Computed values

Compound & Space group & Case & Functional & Remark & Result & measured \\
\hline
BaTi4O9 & Pmmn & Al on Ti's site, site 4e at 0.25 0.54 0.69 & r2SCAN with HSE06 band edges & further charges may be stable & zero phonon line (electron capture at charge 0) 3.29 eV; relaxation energy (electron capture at charge 0) 1.41 eV; mean phonon energy (electron capture at charge 0) 59 meV; lower bound on the Huang Rhys factor (electron capture at charge 0) 24.0; emission peak if radiative (electron capture at charge 0) 1.88 eV & - \\
TiTa2Pt & P42/mmc & - & r2SCAN & - & volume 16.8 Å³/atom & - \\
Ta$_{6}$MoOs & I4/mmm & - & r2SCAN & - & electrons per atom (filled shells, Ta 5d) 4.0; band centre from the Fermi level (filled shells, Ta 5d) -2.10 eV; electrons per atom (filled shells, Mo 4d) 5.4; band centre from the Fermi level (filled shells, Mo 4d) -2.10 eV; electrons per atom (filled shells, Os 5d) 6.9; band centre from the Fermi level (filled shells, Os 5d) -3.12 eV & - \\
(100)-oriented Ga$_{2}$AlAs$_{3}$ surface & C2 & d$_{slab}$ = 18.0 Å & rSCAN & doubtful: it includes the strain energy of another functional's geometry & surface energy 0.80 J/m2 & - \\
Ti4Mo & R-3m & - & MACE-MPA-0 (machine-learned potential) & - & formation energy -0.03 eV/atom & - \\
non-crystalline Si$_{0.62}$Ca$_{0.26}$B$_{0.12}$O$_{0.823}$N$_{0.572}$ & - & - & r2SCAN with HSE06's shift & a learned potential made the glass & theoretical Tauc gap 5.209 eV; refractive index at 633 nm 1.758 & - \\
BaPt$_{2}$S$_{3}$ & P4$_{1}$2$_{1}$2 & sulfur vacancy, on the 8b lattice site at 0.17, 0.26, 0.75 & r2SCAN with HSE06 band edges & further charges may be stable & zero phonon line (electron capture at charge +1) 1.72 eV; relaxation energy (electron capture at charge +1) 0.26 eV; mean phonon energy (electron capture at charge +1) 32 meV; lower bound on the Huang Rhys factor (electron capture at charge +1) 8.1; classical barrier to nonradiative capture (electron capture at charge +1) 2.05 eV; emission peak if radiative (electron capture at charge +1) 1.46 eV & - \\
ordered Ga$_{0.25}$Al$_{0.75}$As & P-43m & oxygen replacing arsenic & r2SCAN with HSE06 band edges & - & transition level above valence band (+1/0) 1.26 eV; transition level below conduction band (+1/0) 0.64 eV; transition level above valence band (0/-1) 1.29 eV; transition level below conduction band (0/-1) 0.61 eV & - \\
Nb$_{4}$W$_{2}$CoNi & R-3m & - & r2SCAN & - & lattice constant a 4.480 Å; lattice constant c 21.92 Å; density 11.21 g/cm³; mean distance to the nearest neighbour 2.733 Å; shortest distance from Ni to its first shell of neighbours 2.748 Å; longest distance from Ni to its first shell of neighbours 2.756 Å & - \\
manganese dioxide & P4$_{2}$/m & - & r2SCAN+U & - & gap slope with pressure 19.7 meV/GPa; theoretical gap slope with log volume -1.81 eV; theoretical least direct gap slope with log volume -2.08 eV; log moment slope with log volume 0.50; hydrostatic bulk modulus 91.9 GPa & MnO2 (pyrolusite, P42/mnm): bulk modulus = 260 GPa (isothermal) \\
yttrium(III) telluride & R-3m & interstitial lithium atom, growth conditions giving the lowest defect formation energy & r2SCAN+rVV10 with HSE06 band edges & - & formation energy with Fermi level in mid gap 0.00 eV & - \\
Sr$_{2}$NbO$_{4}$ & I4/mmm & - & r2SCAN, from the Fermi surface & - & mean plasma frequency 2.95 eV & - \\
Ti2MnFe3 & R-3m & double counting: fixed, bands: pbesol, kelvin: 600 & PBEsol+DMFT at 600 K with a fixed double counting & - & magnetic ions' share of the states at the poorer edge of the gap by DMFT, taken as 0 if there is no gap or a wide band sets it 0.00 % & - \\
Y$_{2}$Au$_{8}$Ga & Immm & - & r2SCAN & - & colour CIELAB (L*) 84; colour CIELAB (a*) -1; colour CIELAB (b*) 6; colour CIELAB (C*) 6 & - \\
LaPdIn & P-62m & - & r2SCAN & metallic, and in good metals electrons carry most of the heat & bulk over shear modulus 3.35; longitudinal sound speed 3.68 km/s; transverse sound speed 1.70 km/s; mean sound speed 1.92 km/s; Debye temperature 197 K; minimum lattice thermal conductivity 0.47 W/(m K) & Debye temperature = 195 K (hexagonal ZrNiAl-type, ceramic, calorimetric, low-temperature specific heat) \\
IrPd$_{2}$Pt & P4mm & - & r2SCAN & - & states at the Fermi level per eV per atom of its element (Ir 5d) 2.07; states at the Fermi level per eV per atom of its element (Pd 4d) 1.06; states at the Fermi level per eV per atom of its element (Pt 5d) 1.24 & - \\
Rb2Pb3O6 & C2/m & - & r2SCAN & - & energy above hull 56 meV/atom; cohesive energy 3.67 eV/atom; density 7.09 g/cm³; formation energy with spin-orbit coupling -1.141 eV/atom & - \\
Eu2PdAuIn4 & Amm2 & - & r2SCAN & - & sizes of spin moments (with spin-orbit coupling, Eu) 6.79 μB; net spin moment (with spin-orbit coupling) 14.19 μB per formula unit & - \\
Bi$_{3}$Mn$_{2}$O$_{7}$ & P2$_{1}$ & - & r2SCAN+U & - & energy above hull 59 meV/atom; density 8.05 g/cm³; formation energy with spin-orbit coupling -1.461 eV/atom & - \\
a-P$_{2}$Si$_{2}$O$_{9}$ on a GaN substrate & - & - & r2SCAN with hybrid band edges & a learned potential made the glass & hole barrier 1.78 eV & - \\
CsTl$_{2}$GaF$_{6}$ & R-3m & - & r2SCAN & - & electrons per atom (filled shells, Cs 5p) 5.9; band centre from the valence band top (filled shells, Cs 5p) -5.62 eV; electrons per atom (filled shells, Tl 6s) 1.8; band centre from the valence band top (filled shells, Tl 6s) -1.74 eV; electrons per atom (filled shells, Tl 6p) 0.4; band centre from the valence band top (filled shells, Tl 6p) -2.38 eV & - \\
Na$_{2}$LiCa$_{6}$N$_{3}$Se$_{3}$ & C2/m & +1.5% (100) biaxial strain & PBEsol & - & theoretical smallest direct gap 0.725 eV & - \\
FeTe$_{2}$O$_{5}$ & Pna2$_{1}$ & - & r2SCAN+U & - & electron mass (along a) 0.80 m_e; electron mass (along b) 1.3 m_e; electron mass (along c) 4.2 m_e & - \\
cubic potassium cadmium fluoride & - & mobile holes (h⁺) & HSE06+SOC & - & Seebeck coefficient at 300 K (doping 1e+18 per cm³) 693 μV/K; Seebeck coefficient at 300 K (doping 1e+19 per cm³) 494 μV/K; Seebeck coefficient at 300 K (doping 1e+20 per cm³) 296 μV/K; Seebeck coefficient at 300 K (doping 1e+21 per cm³) 102 μV/K & - \\
VO(S2O7)(SO4) & P-1 & - & HSE06 & - & electronic permittivity 3.89; refractive index 1.97; birefringence 0.577; reflectance below the gap 0.107; electronic polarisability 23.6 Å³ per formula unit & - \\
RbKNbBr6 & P-31c & - & r2SCAN+rVV10 & - & electron mass (in the ab plane) 8.7 m_e; electron mass (along c) 7.5 m_e & - \\
KLu$_{3}$F$_{10}$ & P6$_{3}$mc & - & r2SCAN & - & mean Bader basin volume (K) 19.1 Å³; mean Bader basin volume (Lu) 11.1 Å³; mean Bader basin volume (F) 13.0 Å³ & - \\
In2SiO5 & Pbcm & - & r2SCAN & - & volume 14.5 Å³/atom & - \\
ZrSnSe$_{4}$ & Imm2 & - & r2SCAN+rVV10 & - & bulk over shear modulus 1.98; longitudinal sound speed 2.99 km/s; transverse sound speed 1.64 km/s; mean sound speed 1.83 km/s; Debye temperature 183 K; minimum lattice thermal conductivity 0.39 W/(m K) & - \\
ScOs3B4 & Cmcm & - & r2SCAN & - & states at the Fermi level 0.20 per eV per atom & - \\
Tl$_{4}$MgNb$_{2}$O$_{8}$ & C2/m & - & HSE06 & - & theoretical band gap 3.13 eV & - \\
Ba$_{2}$ZnS$_{3}$ & Pnma & - & HSE06 & - & theoretical least direct gap 2.99 eV; theoretical band gap with spin-orbit coupling 2.96 eV & band gap = 3.18 eV (powder, optical absorption spectrum) \\